Calculated properties

Compound & Space group & System & Functional & Remark & Result & experimental value \\
\hline
AgScS$_2$ (silver scandium sulfide) & P3m1 & - & DFT (PBEsol) & - & lowest Γ-point phonon frequency excluding acoustic modes (imaginary reported as negative) 59.83 1/cm; mean clamped-ion dielectric constant 8.906; isotropically averaged linear thermal expansion coefficient (TEC) at room temperature 7.765 10⁻⁶/K; α$_{⊥c}$(300 K) -5.790 10⁻⁶/K; α$_c$ at room temperature 34.88 10⁻⁶/K; Grüneisen coefficient at a temperature of 300 K 0.975 & - \\
SrThBr$_6$ (strontium thorium bromide) & Pmma & Sr$_{\mathrm{Th}}$ center, growth conditions most conducive to defect formation & r²SCAN+rVV10 with HSE06 band edges & further charges may be stable & formation energy at the VBM for charge state -1 3.43 eV; formation energy at the VBM for charge state -2 4.58 eV & - \\
Cu2V4O9 & C2/c & - & r²SCAN+U & - & magnetic moment per atom 0.27 μB per atom & - \\
Cs$_2$I$_4$O$_{11}$ & P2$_1$/c & C$_{\mathrm{O}}$ center, Wyckoff 4e, x = 0.06, y = 0.75, z = 0.72 & r²SCAN with HSE06 band edges & - & E(+/0) - E$_{VBM}$ 1.90 eV; E$_{CBM}$ - E(+/0) 2.43 eV; E(−/2−) - E$_{VBM}$ 3.08 eV; E$_{CBM}$ - E(−/2−) 1.25 eV & - \\
Sc$_2$Co intermetallic & I4/mmm & - & r2SCAN meta-GGA & - & ε$_1$ at 633 nm 2.8; ε″(633 nm) 20 & - \\
zirconium tungstate (ZrW$_2$O$_8$) & P2$_1$3 & - & rVV10 & - & aggregate shear modulus 28.5 GPa; polycrystalline elastic modulus E 77.3 GPa; isotropic Poisson's ratio 0.359; elastic stiffness c11 141 GPa; elastic stiffness c12 66.7 GPa; elastic stiffness c13 66.7 GPa & C11 = 127.6 GPa (alpha, cubic, single crystal, 300 K, pulse-echo ultrasound), C12 = 75.5 GPa (0 K, resonant ultrasound) \\
VMn$_5$Co$_6$ intermetallic & Cmmm & - & r²SCAN + spin-orbit coupling & - & magnetocrystalline anisotropy coefficient 0.068 MJ/m³; E$_{MAE}$ 0.0049 meV per magnetic atom; μ₀H_a 0.092 T; magnetic hardness parameter κ 0.16; theoretical limit of the magnetic energy product (BH)_max 128 kJ/m³; net spin magnetization 1.84 T & - \\
Pd$_3$Te$_2$ (palladium telluride) & Cmcm & - & r2SCAN meta-GGA & - & vibrational free energy at 50 K 18 meV per atom; vibrational free energy at 100 K 11 meV per atom; vibrational free energy at 200 K -19 meV per atom; vibrational free energy at 298 K -60 meV per atom; vibrational free energy at 600 K -230 meV per atom; vibrational free energy at 1000 K -516 meV per atom & - \\